Within r2SCAN+rVV10, Ba2Cu2Te2S (space group C2/m) is found to have a field gradient Vzz (Ba) of -3.17 ×10²¹ V/m², a field gradient's asymmetry (Ba) of 0.77, a quadrupole coupling size (Ba) of 18.1 MHz, a highest NQR line (Ba) of 9.91 MHz, a field gradient Vzz (Cu) of -1.08 ×10²¹ V/m² and a field gradient's asymmetry (Cu) of 0.57.
Within r²SCAN, CaMgPd2 (space group P4/mmm, #123) is found to have a field gradient Vzz (Ca) of 1.85 ×10²¹ V/m², a field gradient's asymmetry (Ca) of 0.00, a quadrupole coupling size (Ca) of 1.82 MHz, a highest NQR line (Ca) of 0.391 MHz, a field gradient Vzz (Mg) of -0.13 ×10²¹ V/m² and a field gradient's asymmetry (Mg) of 0.00.
Y3TaRu4 (space group P4/mmm, #123) was studied in r²SCAN, where its field gradient Vzz (Ta) equals 2.39 ×10²¹ V/m², its field gradient's asymmetry (Ta) equals 0.00, its quadrupole coupling size (Ta) equals 183 MHz and its highest NQR line (Ta) equals 39.2 MHz.
Mg2Pd5Sb2 (space group P4/mmm, #123) was studied in r²SCAN, where its field gradient Vzz (Sb) equals 13.8 ×10²¹ V/m², its field gradient's asymmetry (Sb) equals 0.00, its quadrupole coupling size (Sb) equals 181 MHz and its highest NQR line (Sb) equals 54.3 MHz.
BaAcSbTe (space group R3m, #160) was studied in r2SCAN+rVV10, where its field gradient Vzz (Ba) equals -1.11 ×10²¹ V/m², its field gradient's asymmetry (Ba) equals 0.00, its quadrupole coupling size (Ba) equals 6.34 MHz, its highest NQR line (Ba) equals 3.17 MHz, its field gradient Vzz (Ac) equals 4.00 ×10²¹ V/m² and its field gradient's asymmetry (Ac) equals 0.00.
Within r²SCAN, HoCo12B6 (space group R-3m, #166) is found to have a field gradient Vzz (B) of 0.73 ×10²¹ V/m², a field gradient's asymmetry (B) of 0.67, a quadrupole coupling size (B) of 0.721 MHz and a highest NQR line (B) of 0.386 MHz.
Sr3LuIrO6 (space group R-3c, #167) was studied in r²SCAN, where its field gradient Vzz (Sr) equals 3.89 ×10²¹ V/m², its field gradient's asymmetry (Sr) equals 0.07, its quadrupole coupling size (Sr) equals 28.7 MHz, its highest NQR line (Sr) equals 4.78 MHz, its field gradient Vzz (Lu) equals -35.1 ×10²¹ V/m² and its field gradient's asymmetry (Lu) equals 0.00.
Ac2MgGa7 (space group P-4m2) was studied in r²SCAN, where its field gradient Vzz (Ac) equals 10.7 ×10²¹ V/m², its field gradient's asymmetry (Ac) equals 0.56, its field gradient Vzz (Mg) equals -1.42 ×10²¹ V/m², its field gradient's asymmetry (Mg) equals 0.00, its quadrupole coupling size (Mg) equals 6.83 MHz and its highest NQR line (Mg) equals 2.05 MHz.
Ba2InRuO6 (space group Fm-3m, #225) was studied in r²SCAN, where its field gradient Vzz (Ba) equals 0.187 ×10²¹ V/m², its field gradient's asymmetry (Ba) equals 0.00, its quadrupole coupling size (Ba) equals 1.07 MHz, its highest NQR line (Ba) equals 0.533 MHz, its field gradient Vzz (In) equals -0.015 ×10²¹ V/m² and its field gradient's asymmetry (In) equals 0.00.
Within r2SCAN+rVV10, BaSn2Cl6 (space group C2/m, #12) is found to have a field gradient Vzz (Ba) of 3.18 ×10²¹ V/m², a field gradient's asymmetry (Ba) of 0.02, a quadrupole coupling size (Ba) of 18.1 MHz, a highest NQR line (Ba) of 9.07 MHz, a field gradient Vzz (Sn) of -14.0 ×10²¹ V/m² and a field gradient's asymmetry (Sn) of 0.03.
Within r2SCAN+rVV10, Rb2HfI4Br2 (space group I4/mmm, #139) is found to have a field gradient Vzz (Rb) of -0.30 ×10²¹ V/m², a field gradient's asymmetry (Rb) of 0.00, a quadrupole coupling size (Rb) of 0.979 MHz, a highest NQR line (Rb) of 0.489 MHz, a field gradient Vzz (Hf) of -15.5 ×10²¹ V/m² and a field gradient's asymmetry (Hf) of 0.00.
In (space group Cmce) was studied in r²SCAN, where its field gradient Vzz (In) equals -6.74 ×10²¹ V/m², its field gradient's asymmetry (In) equals 0.13, its quadrupole coupling size (In) equals 126 MHz and its highest NQR line (In) equals 20.9 MHz. As measured, In (I4/mmm) has a quadrupole coupling of 45.24 MHz (for In, for ¹¹⁵In, at 4.2 K, by nuclear quadrupole resonance, on a polycrystal).
ScMnRh6 (space group P4/mmm, #123) was studied in r²SCAN, where its field gradient Vzz (Sc) equals -0.06 ×10²¹ V/m², its field gradient's asymmetry (Sc) equals 0.00, its quadrupole coupling size (Sc) equals 0.319 MHz, its highest NQR line (Sc) equals 0.068 MHz, its field gradient Vzz (Mn) equals 0.30 ×10²¹ V/m² and its field gradient's asymmetry (Mn) equals 0.00.
Within r²SCAN, Sc3RhGa2 (space group P4/mmm) is found to have a field gradient Vzz (Rh) of -2.08 ×10²¹ V/m², a field gradient's asymmetry (Rh) of 0.00, a field gradient Vzz (Ga) of -0.45 ×10²¹ V/m², a field gradient's asymmetry (Ga) of 0.00, a quadrupole coupling size (Ga) of 1.88 MHz and a highest NQR line (Ga) of 0.939 MHz.
CuV2Se2S2 (space group F-43m) was studied in r²SCAN, where its field gradient Vzz (S) equals -0.14 ×10²¹ V/m², its field gradient's asymmetry (S) equals 0.00, its quadrupole coupling size (S) equals 0.239 MHz and its highest NQR line (S) equals 0.119 MHz.
Within r²SCAN, Sr2PtCuN (space group P4/mmm, #123) is found to have a field gradient Vzz (Sr) of -14.2 ×10²¹ V/m², a field gradient's asymmetry (Sr) of 0.49, a quadrupole coupling size (Sr) of 105 MHz, a highest NQR line (Sr) of 17.1 MHz, a field gradient Vzz (Cu) of -9.51 ×10²¹ V/m² and a field gradient's asymmetry (Cu) of 0.00.